First-principles data

Ti3CrCo4Si4 in P-62m by r²SCAN (remark: the magnetic order is undecided) -> net magnetic moment 0.12 μB per atom
TbAuGe in P63mc by r²SCAN -> interband ε2 (3 eV) 12, interband ε2 (5 eV) 9.0
La2AgSe in Cmcm by r2SCAN+rVV10 -> electrons per atom (filled shells, Se 4p) 4.4, band centre from the Fermi level (filled shells, Se 4p) -4.35 eV
AuRhSnS3 in Cmcm by r²SCAN -> formation energy -0.41 eV per atom
BaB6 in Pm-3m, electrons in the conduction band by r2SCAN + SOC (remark: The undoped crystal's own electrons and holes change the coefficient by 10 μV/K or more up to 10¹⁹ per cm³ at 300 K, up to 10²⁰ at 600 K and up to 10²⁰ at 900 K, and the second set's often at heavier doping and lower temperature too. Those values hang on the gap, and on giving electrons and holes the same relaxation time. r2SCAN usually makes a gap too narrow. HSE06 gives these bands a gap of 0.40 eV) -> Seebeck coefficient at 900 K (doping 1e+18 per cm³) -12 μV/K, Seebeck coefficient at 900 K (doping 1e+19 per cm³) -22 μV/K, Seebeck coefficient at 900 K (doping 1e+20 per cm³) -94 μV/K
AgZnIn4 in P4/nbm by r²SCAN -> density 7.91 g/cm³, energy above competing phases 37 meV/atom, cohesive energy 2.33 eV/atom, states at Fermi level 0.38 per eV per atom
MgCd4Te5 in I-4m2, (001) surface, ending in half a plane of Cd over Te, Cd, Te and Mg, from the bulk band edges by r2SCAN+rVV10 -> surface ionization energy 5.40 eV
C7H4S3 in C2/c by r2SCAN+rVV10 -> bulk modulus 13 GPa
LaEuPo2 in P4/mmm by r²SCAN -> lowest optical phonon at the zone centre (negative if imaginary) 38.89 cm⁻¹
Na2NiRhO4 in P2/m by r2SCAN+U -> resistivity times mean free path along worst axis 123 ×10⁻¹⁶ Ω m², spin polarisation of current 100 %
perovskite GdGaO3 by r²SCAN -> largest atomic moment 6.86 μB, magnetisation 0.00 T, lead of parallel spins over the best other order -2 meV per magnetic atom
ScSbF6 in C2/m by GGA-PBEsol -> mean electronic relative permittivity 2.603, long-wavelength refractive index (mean over directions) 1.613
AgAuCl4 in C2/c by r2SCAN+rVV10 -> elastic constant (C46) 2.7 GPa
ordered LiBr0.75Cl0.25 in Pmn21 by r2SCAN + SOC -> valence spin splitting 0.00 meV, conduction spin splitting 0.00 meV
Co8RhSe8 in Fm-3m by r²SCAN -> bulk modulus 72 GPa
Ba2Ag(PO4)2 in C2/m, temperature: 300 K by r²SCAN -> lattice thermal conductivity 3.0 W/(m K), isotopically pure lattice thermal conductivity 3.0 W/(m K), lattice thermal conductivity in 100 nm grains 2.1 W/(m K), lattice thermal diffusivity 1.7 mm²/s, isochoric heat capacity 1.77 MJ/(m³ K), heat capacity weighted anharmonic linewidth percent of frequency 2.4
YBiO4 in P2/c by r²SCAN -> lattice thermal conductivity along a at 300 K by the Boltzmann equation in r2SCAN 4.19 W/(m K), lattice thermal conductivity along b at 300 K by the Boltzmann equation in r2SCAN 2.71 W/(m K), lattice thermal conductivity along c at 300 K by the Boltzmann equation in r2SCAN 3.72 W/(m K), free path beyond which half of the heat is carried at 300 K by the Boltzmann equation in r2SCAN 12.1 nm, mean lattice thermal conductivity with one isotope of each element at 300 K by the Boltzmann equation in r2SCAN 3.56 W/(m K), share of the heat-carrying phonons' scattering that is by four-phonon collisions at 300 K by the Boltzmann equation in r2SCAN 6.6 %
V3Al in Pm-3n, Mn substituting for Al, 1 in 8 by r²SCAN -> lattice constant a 4.773 Å, mean distance from the doped site to its 12 nearest neighbours 2.631 Å, change in volume per atom -0.816 %
Ba2TcF8 in C2/m by r²SCAN -> Curie Weiss temperature -0.96 K
La2Al3Si2 in C2/m by r²SCAN -> colour CIELAB (L*) 81, colour CIELAB (a*) -1, colour CIELAB (b*) 0.00, colour CIELAB (C*) 1
Ca2MnSbO6 in P-1 by r2SCAN+U -> bulk over shear modulus 1.88, longitudinal sound speed 7.27 km/s, transverse sound speed 4.06 km/s, mean sound speed 4.52 km/s, Debye temperature 592 K, minimum lattice thermal conductivity 1.7 W/(m K)
CdCN2 in R-3m by LDA -> volume 12.6 Å³ per atom [measured: volume = 13.10 Å³/atom (diffraction)]
Ta2NbFe3 in P4/mmm by r²SCAN -> interband ε2 (3 eV) 21, interband ε2 (5 eV) 14
YNbSi in I4/mmm by r²SCAN -> interband ε2 (0.5 eV) 58, interband ε2 (0.75 eV) 45, interband ε2 (1 eV) 25, interband ε2 (1.25 eV) 23, interband ε2 (1.5 eV) 19, interband ε2 (2 eV) 17
Sc3Si2 in P4/mbm by r²SCAN -> shear modulus 68.1 GPa, Young's modulus 165 GPa, Poisson ratio 0.21, density 3.27 g/cm³, hydrostatic bulk modulus 94.2 GPa, universal anisotropy index 0.23
BaYPdSe3 in Pnma by r2SCAN+rVV10 -> nearest neighbours (Pd–Se) 2.48 Å, nearest neighbours (Y–Se) 2.83 Å, nearest neighbours (Ba–Se) 3.23 Å
LiGeBO4 in I-4 by HSE -> calculated band gap 6.79 eV
ordered Cd0.2Zn0.8Te0.8Se0.2 in Imm2, tungsten on the cadmium site (WCd) by r2SCAN+rVV10, against HSE06's band edges -> defect's donor level, below the conduction-band bottom 0.69 eV, defect's deepest level, from the nearer band edge 0.69 eV
Sr2RuCuSi2 in P-4m2 by GGA-PBEsol -> density 4.757 g/cm³, mean distance to the nearest neighbour 2.631 Å, lattice constant a 3.946 Å, lattice constant c 8.881 Å, mean distance from the Cu site to its 4 nearest neighbours 2.372 Å
NpB6 in Pm-3m by r²SCAN -> net magnetic moment 0.00 μB per atom
GdFePd6 in Fm-3m by GGA-PBEsol -> phonon-limited resistivity at 300 K along the best direction 12.10 μΩ cm
Y0.238Mg0.762NiSb in F-43m, random alloy by r²SCAN -> mixing energy 33.4 meV/atom, interaction parameter 0.553 eV per shared site, density 6.37 g/cm³, volume above Vegard's law 1.0 %